Measured properties

## Cr2Si2Te6 (trigonal layered van der Waals, R-3, hexagonal axes, Z = 3, 300 K, hexagonal setting, synchrotron powder XRD)
Lab-measured results
unit cell volume: 818 Å³, or 27.27 Å³ per atom

## C (Fd-3m, 8 atoms per cell, 303 K, diffraction)
Lab-measured results
unit cell volume: 45.38 Å³, or 5.67 Å³ per atom

## Cu2O (cubic cuprite, Pn-3m, 6 atoms per cell, powder X-ray diffraction)
Lab-measured results
unit cell volume: 77.69 Å³, or 12.95 Å³ per atom

## Fe2VGa (Fm-3m, 16 atoms per cell)
Lab-measured results
unit cell volume: 192.1 Å³, or 12.01 Å³ per atom

## Lu2CBr2 (R-3m, hexagonal axes, Z = 3)
Lab-measured results
unit cell volume: 335.2 Å³, or 22.35 Å³ per atom

## OsO2 (P42/mnm, Z = 2, diffraction)
Lab-measured results
unit cell volume: 64.48 Å³, or 10.75 Å³ per atom

## HfCu2In (Fm-3m, Z = 4, single crystal, single-crystal X-ray diffraction)
Lab-measured results
unit cell volume: 256.2 Å³, or 16.01 Å³ per atom

## C6H3NOS (P21/c, 48 atoms per cell, 171 K, diffraction)
Lab-measured results
unit cell volume: 550.6 Å³, or 11.47 Å³ per atom